| Formula | Symmetry | System | Method | Remark | Result | experimental value |
|---|---|---|---|---|---|---|
| Ca2MgTl3 | P-3m1, No. 164 | - | r²SCAN | - | average volume per atom 27.0 Å^3/atom | - |
| Hf2WC3 | C2/m, No. 12 | - | r²SCAN | - | average volume per atom 11.6 Å^3/atom | - |
| CsMg4Bi3 | Cmcm | - | r2SCAN+rVV10 | - | E_form -0.47 eV atom⁻¹ | - |
| AgInSe2 | R-3m | - | r2SCAN+rVV10 | - | density ρ 7.13 g/cm3; energy above the lowest-energy combination of other phases 23 meV atom⁻¹; cohesive energy of the solid 3.28 eV atom⁻¹; total DOS at the Fermi energy 0.17 per eV per atom | AgInSe2 (I-42d): cohesive energy = 3.122 eV per atom (heat of atomization); AgInSe2 (chalcopyrite, I-42d): density = 5.81 g/cm³ (X-ray) |
| KBeBO3 | C2/m, No. 12 | - | r²SCAN | - | average volume per atom 12.0 Å^3/atom | - |
| Yb3SbN | Pm-3m, No. 221 | - | r2SCAN+rVV10 | - | E_form -1.38 eV atom⁻¹ | - |
| L12 Pt3Pb | - | - | r²SCAN | - | K_0 192 GPa | - |
| YTeCl | P21/m, No. 11 | - | r2SCAN+D4 | without LO-TO splitting | maximum zone-center phonon frequency (no LO-TO splitting) 224 cm⁻¹ | - |
| lutetium | P63/mmc, No. 194 | - | r²SCAN | - | mean density of states in a window of roughly ±0.2 eV centred on E_F 1.647 states/eV per atom; average v_F 3.089 10⁵ m/s; direction-averaged Drude plasma frequency 4.101 eV; Drude plasma frequency for light polarized in the basal plane 3.423 eV; unscreened plasma frequency along c 5.199 eV; direction-averaged resistivity scaling figure of merit (ρ_0λ) 10.13 10⁻¹⁶ Ω m² | - |
| LaLu3IrAu3 | Pm, No. 6 | - | r²SCAN | - | density ρ 13.04 g/cm3; cohesive energy of the solid 5.20 eV atom⁻¹; total DOS at the Fermi energy 0.60 per eV per atom | - |
| RaBaTiTcO6 | Cm | - | r2SCAN+rVV10 | - | density ρ 7.64 g/cm3; energy above the lowest-energy combination of other phases 13 meV atom⁻¹; cohesive energy of the solid 6.19 eV atom⁻¹ | - |
| Sb2STe2 | R3m | sheet, 2 layers | PBE+D3(BJ) | doubtful | E_vac − E_VBM 4.21 eV | - |
| HfSSe | P3m1, No. 156 | (0001) in-plane biaxial strain of -1.5% | PBE+D3(BJ) | - | wavenumber of the lowest-lying optical phonon at the Brillouin zone centre (negative if imaginary) 110.4 cm⁻¹ | - |
| HfTiN2 | P63/mmc | - | r²SCAN | - | average volume per atom 10.7 Å^3/atom | - |
| double perovskite tricalcium tungstate | - | - | r²SCAN | - | density ρ 5.18 g/cm3; energy above the lowest-energy combination of other phases 8 meV atom⁻¹; cohesive energy of the solid 6.19 eV atom⁻¹ | - |
| silicon carbide | P3m1, No. 156 | - | PBEsol | without LO-TO splitting | maximum zone-center phonon frequency (no LO-TO splitting) 920 cm⁻¹ | SiC (3C (zinc blende), F-43m): highest zone-centre phonon = 797.5 cm⁻¹ (292 K, FTIR reflectance) |
| Tl2HgGeS4 | I-42m, No. 121 | - | HSE06 | - | calculated minimum direct band gap 1.65 eV | - |
| B2 ruthenium monosilicide | - | - | PET-OMAD-S (machine-learned potential) | without LO-TO splitting | maximum zone-center phonon frequency (no LO-TO splitting) 241 cm⁻¹ | - |
| Ra2AuHg | Fm-3m, No. 225 | - | PBEsol with the coupling to phonons | - | electronic specific heat coefficient γ 16.72 mJ/(mol K²) | - |
| Al2GaN3 | Immm, No. 71 | keeping the Sc2GaN3 lattice | MACE-MPA-0 (machine-learned potential) | without LO-TO splitting | maximum zone-center phonon frequency (no LO-TO splitting) 478 cm⁻¹ | - |
| wurtzite AlN | P63mc | +1% uniaxial strain along [11-20] | PBE | - | hole effective mass m_h* harmonically averaged over directions 0.653 mₑ; strain energy 1.009 meV atom⁻¹; uniaxial normal stress (compression negative) 3.115 GPa | - |
| Hg3MoO6 | P-1, No. 2 | - | r2SCAN+rVV10 | - | calculated energy band gap 1.13 eV | - |
| Mg4NiGeH4 | P-42m, No. 111 | - | r2SCAN+rVV10 | - | E_form -0.27 eV atom⁻¹ | - |
| K3OsN3 | C2/c | - | r2SCAN+rVV10 | - | density ρ 3.31 g/cm3; cohesive energy of the solid 3.85 eV atom⁻¹ | - |